At the GGA-PBE level, SmRh2Sn (Fm-3m) shows a formation energy of -0.67 eV per atom.

At the GGA-PBE level, tetragonal MnCa2AsCl3 (P4/mmm, no. 123) shows a formation energy of -1.53 eV per atom.

According to GGA-PBE, monoclinic ThAs2O7 (C2/c, no. 15) has a formation energy of -2.02 eV per atom.

According to r²SCAN, cubic perovskite CdCsCl3 has a formation energy of -1.77 eV per atom. Measurements on CdCsCl3 (6-layer polytype, P63/mmc) find a formation enthalpy of -873 kJ/mol (powder, 298.1 K, solution calorimetry).

At the r2SCAN+rVV10 level, cubic BiTl3Se4 (I-43m, no. 217) shows a formation energy of -0.27 eV per atom.

According to GGA-PBE, cubic AlPdIrMg (F-43m, no. 216) has a formation energy of -0.74 eV per atom.

At the r²SCAN level, orthorhombic AlMnCa (Imma, no. 74) shows a formation energy of -0.19 eV per atom.

At the HSE06+D3 level, trigonal YSbBr6 (P312, no. 149) shows a formation energy of -1.35 eV per atom.

At the r2SCAN+U+rVV10 level, Ca2MnO2(OH)3 (P-1) shows a formation energy of -2.15 eV per atom.

According to GGA-PBE, orthorhombic PtCaGe (Pnma, no. 62) has a formation energy of -0.91 eV per atom.

According to r2SCAN+rVV10, orthorhombic Bi2Ba2Ra7S6 (Imm2, no. 44) has a formation energy of -1.84 eV per atom.

According to r²SCAN, tetragonal Ti2Sb (I4/mmm, no. 139) has a formation energy of -0.54 eV per atom.

At the r²SCAN level, trigonal WTa3C4 (P3m1, no. 156) shows a formation energy of -0.49 eV per atom.

According to r²SCAN, rhombohedral ZnBiO3 (R3, no. 146) has a formation energy of -1.25 eV per atom.

According to r²SCAN, rhombohedral Ti3W5 (R32, no. 155) has a formation energy of 0.08 eV per atom.

According to MACE-MPA-0 (machine-learned potential), trigonal Al2LaGe2 (P-3m1, no. 164) has a formation energy of -0.48 eV per atom.